NbLiO2 (R3m, No. 160); r²SCAN; volume 9.6 Å^3/atom; vs expt.: NbLiO2 (P63/mmc): volume 9.66 Å³/atom (diffraction)
CuNiSc (Cmcm, No. 63); r²SCAN; volume-normalized absorption cross section of a small nanosphere in water (400–700 nm) 17 μm²/μm³; volume-normalized absorption cross section of a small nanosphere in water (700–1350 nm) 5.8 μm²/μm³
γ-V2Cu2O7, T = 300 K; r²SCAN; wavenumber below which vibrational modes carry 50% of the heat current 49 cm^-1; wavenumber below which vibrational modes carry 90% of the heat current 225 cm^-1
ScY2LaSe6 (R3, No. 146), (01-12) face, top layer Se, then Se and Y, from the bulk band edges; HSE; surface ionisation energy 5.94 eV
Zr6ZnTe2 (P-62m); r²SCAN; r2SCAN resistivity of a square wire of width 8 nm at 300 K 83.4 micro-ohm cm
Al2InMg9 (P4/mmm, No. 123); r²SCAN; worst-axis ρ_0λ 11.1 ×10⁻¹⁶ Ω m²
Pt on CdSe(0001); r2SCAN with HSE06 band edges (remark: this method failed a lab check: a barrier's change between two contacts on one III–V crystal; this method failed a lab check: a barrier's change between two nitrides or other such compounds on Si or Ge); Schottky barrier height for electrons -0.251 eV; Schottky barrier height for holes 1.67 eV; vs expt.: Pt on CdSe: Schottky barrier for electrons 0.37 eV (298 K, vacuum-cleaved surface, photoresponse)
SnCu2Pd3 (Cmmm, No. 65); r²SCAN; unscreened free-electron (Drude) plasma energy 5.28 eV; unscreened plasma energy (minimum over polarisation directions) 4.82 eV; plasmonic figure of merit −ε′/ε″ at 633 nm 0.51; solar-weighted absorptance of an optically thick sample 34 %; visible light transmittance of a 10 nm film 31 %; spectral extent of optical hyperbolicity 0.00 eV